Computed values

Compound	Symmetry	System	Functional	Remark	Result	experiment
tetragonal FeGeAsO	#129	-	r²SCAN+rVV10	-	max. atomic-sphere spin moment m<sub>s</sub> 3.38 Bohr magnetons	-
triclinic ruthenium molybdenum sulfide RuMo<sub>2</sub>S<sub>4</sub> (010) surface	#2	S-terminated, with MoS beneath, from the bulk band edges	DFT-HSE06	-	VBM depth below vacuum 5.43 eV	-
tetragonal BaZn<sub>3</sub>Al<sub>4</sub> intermetallic	#123	-	PET-MAD-S 1.6 (machine-learned potential)	-	bulk modulus 61 GPa	-
hexagonal potassium molybdenum selenide KMo<sub>3</sub>Se<sub>3</sub> (10-10) surface	#176	-	the study of adsorption in HSE06+D4 (starting from r²SCAN's structures)	at this coverage	HSE06+D4 adsorption energy of hydrogen 0.97 eV; OH adsorption energy (HSE06+D4) 0.44 eV; E<sub>ads</sub>(H) − E<sub>ads</sub>(OH) (HSE06+D4) 0.53 eV	-
orthorhombic silver tin selenide Ag<sub>2</sub>SnSe<sub>3</sub>	#36	-4.5% isotropic strain within the (001) plane	DFT-PBEsol	-	volume per atom 25.8 A^3/atom	-
orthorhombic Am<sub>2</sub>O<sub>5</sub>C	#63	-	DFT-r2SCAN	-	average Bader charge of Am 2.11 e; average Bader charge of C 2.36 e; average Bader charge of O -1.32 e	-
tetragonal MoLaAsO (001) surface	#129	As-terminated, with 2 Mo beneath	DFT-r2SCAN	-	electron work function 5.27 eV	-
tetragonal niobium nickel boride Nb<sub>4</sub>NiB	#124	-	DFT-r2SCAN	-	Re ε<sub>r</sub> at 633 nm wavelength -2.6; imaginary permittivity ε″ at 633 nm 28	-
rhombohedral platinum selenide PtSe	#160	+3% isotropic strain within the (0001) plane	r²SCAN+SOC	-	volume per atom 19.8 A^3/atom	-
CrW2Te2Se4	Pc	-	r²SCAN+rVV10	-	formation energy -0.46 eV per atom	-
trigonal CaScPt<sub>2</sub>Ga<sub>2</sub> intermetallic	#164	-	optB88-vdW	-	calculated VBM–CBM gap 0.00 eV	-
I4/mcm Mo2B(001) on P63/mmc MoSe2(0001)	-	-	r²SCAN+rVV10 with HSE06 band edges	this method failed a lab check: a barrier's change between two metals on one substrate	n-type SBH 0.539 eV; p-type SBH 0.862 eV	-
Cs3CoBr5	I4/mcm	(110) surface, ending in half a plane of Cs2Br2 over Cs	r²SCAN+U+rVV10	-	local magnetic moment of the topmost Co atoms 2.59 Bohr magnetons	-
orthorhombic Hg<sub>3</sub>BeTe<sub>2</sub>S<sub>2</sub>	#35	-	HISS+SOC	-	volume per atom 26.3 A^3/atom	-
monoclinic lithium thallium neptunium telluride LiTl<sub>3</sub>Np<sub>2</sub>Te<sub>6</sub>	#12	-	r²SCAN+rVV10	-	distance between the nearest neptunium and tellurium atoms 3.04 angstrom; distance between the nearest lithium and tellurium atoms 3.08 angstrom; distance between the nearest thallium and tellurium atoms 3.39 angstrom	-
amorphous Si<sub>4</sub>N<sub>2</sub>O<sub>5</sub>	-	carbon interstitial defect, avg. over sites	DFT-HSE06	this method missed its lab check in oxides; a learned potential made the glass; HSE06 spreads holes too much in silica	unrelaxed charge transition level from E<sub>VBM</sub>, 0 → -1 in the 0 geometry 5.39 eV; vertical defect level below E<sub>c</sub>, charge state 0 to -1 0.14 eV; unrelaxed charge transition level from E<sub>VBM</sub>, -1 → 0 in the -1 geometry 1.96 eV; vertical defect level below E<sub>c</sub>, charge state -1 to 0 3.57 eV; unrelaxed charge transition level from E<sub>VBM</sub>, -2 → -1 in the -2 geometry 2.79 eV; vertical defect level below E<sub>c</sub>, charge state -2 to -1 2.66 eV	-
orthorhombic Bi<sub>2</sub>OS<sub>2</sub>	#67	antimony substitutional on sulfur (4-fold site), sublattice concentration 1/12	HSE06+D3(BJ)	doubtful: a missing or small moment may come from starting with too little spin, or none	calculated maximum bandgap in the neighbourhood of the Fermi energy 0.416 eV; calculated E<sub>LUMO</sub> − E<sub>HOMO</sub> 0.000 eV; total spin moment per cell 0.000 Bohr magnetons; largest atomic spin magnetic moment 0.000 Bohr magnetons	undoped Bi2OS2 (tetragonal layered, CeOBiS2 type, P4/nmm): band gap 0.99 eV (powder, diffuse reflectance)
orthorhombic CdAsP	#24	phosphorus vacancy, in the growth regime where the defect forms most readily	r²SCAN with HSE06 band edges	further charges may be stable	formation energy (E<sub>F</sub> = E<sub>g</sub>/2) 1.11 eV	-
trigonal La<sub>2</sub>Pt<sub>4</sub>GaAl intermetallic	#164	-	DFT-r2SCAN	-	stiffness coefficient c<sub>11</sub> 189 GPa; stiffness coefficient c<sub>12</sub> 102 GPa; stiffness coefficient c<sub>13</sub> 76.8 GPa; stiffness coefficient c<sub>33</sub> 129 GPa; stiffness coefficient c<sub>44</sub> 31.0 GPa; stiffness coefficient c<sub>14</sub> 1.6 GPa	-
trigonal Ga<sub>2</sub>B<sub>2</sub>As<sub>3</sub>Sb	#156	-	DFT-HSE06	-	calculated VBM–CBM gap 0.00 eV	-
triclinic TiVW intermetallic	#2	-	DFT-r2SCAN	-	worst-axis ρ<sub>0λ</sub> 13.1 ×10⁻¹⁶ Ω m²	-
orthorhombic SrSbO<sub>2</sub>Cl	#63	at T = 600 K	DFT-r2SCAN	-	κ-weighted median phonon group velocity for transport along the least conductive direction 1.7 km s⁻¹; κ-weighted median phonon lifetime for transport along the least conductive direction 6.6 ps	-
trigonal Ba<sub>3</sub>SSe<sub>2</sub>	#164	-	DFT (LDA)	-	bulk modulus 46 GPa	-
In4NSb3	R3m	-	MS-PBEl	-	average DOS within approximately ±0.2 eV of the Fermi level 0.169 states/eV per atom	-
orthorhombic strontium thioaluminate (SrAl<sub>2</sub>S<sub>4</sub>)	#70	-	DFT-r2SCAN	-	conduction-band Fröhlich electron–phonon coupling constant 1.92; conduction-band polaron binding energy 73 meV; polaron effective mass m*<sub>p</sub> (electron) 1.1 m0; α<sub>h</sub> 2.36; stabilisation energy of the hole polaron 92 meV; polaron effective mass m<sub>p</sub>* (holes) 2.0 m0	-
chalcopyrite manganese germanium diarsenide	-	-	LAK	-	volume per atom 24.9 A^3/atom	-
tetragonal manganese aluminum (MnAl)	#123	-	DFT (LDA)	-	softest optical mode frequency at q = 0 (negative if unstable) 347.5 cm-1	-
Y4InAl2N7	R3m	-	DFT-PBEsol	-	bulk modulus 186 GPa	-
triclinic C<sub>2</sub>H<sub>9</sub>N<sub>4</sub>O<sub>4</sub>PS	#2	-	r²SCAN+rVV10	-	electron DOS effective mass 8.5 m0; effective density of states in the conduction band at 300 K 6.3e+20 cm⁻³; CB1–CB2 separation 0.16 eV; effective hole mass 6.7 m0; hole DOS effective mass 6.4 m0; effective valence band density of states (300 K) 4e+20 cm⁻³	-
orthorhombic Nb<sub>2</sub>CrCN<sub>2</sub>	#71	-	DFT-HSE06	-	calculated VBM–CBM gap 0.00 eV	-
monoclinic Ba<sub>2</sub>CoB<sub>2</sub>O<sub>6</sub>	#12	-	r²SCAN+U	-	max. phonon frequency 1325 cm-1; highest zone-centre LO frequency 1325 cm-1; phonon band center 441 cm-1; first-moment Debye temperature 846 K; largest gap in the phonon spectrum 221 cm-1; zero-point energy 82.0 meV per atom	-
orthorhombic BaPdSn<sub>4</sub> intermetallic	#63	-	DFT-r2SCAN	-	unscreened Drude plasma frequency ħω_p 4.65 eV; smallest principal Drude plasma energy ħω_p 4.50 eV; lowest plasmon frequency 12.03 eV; plasmonic quality factor −ε<sub>1</sub>/ε<sub>2</sub> at 633 nm 0.73; percentage of solar radiation absorbed by an opaque slab 30 %; visible transmittance T<sub>vis</sub> at a film thickness of 10 nm 23 %	-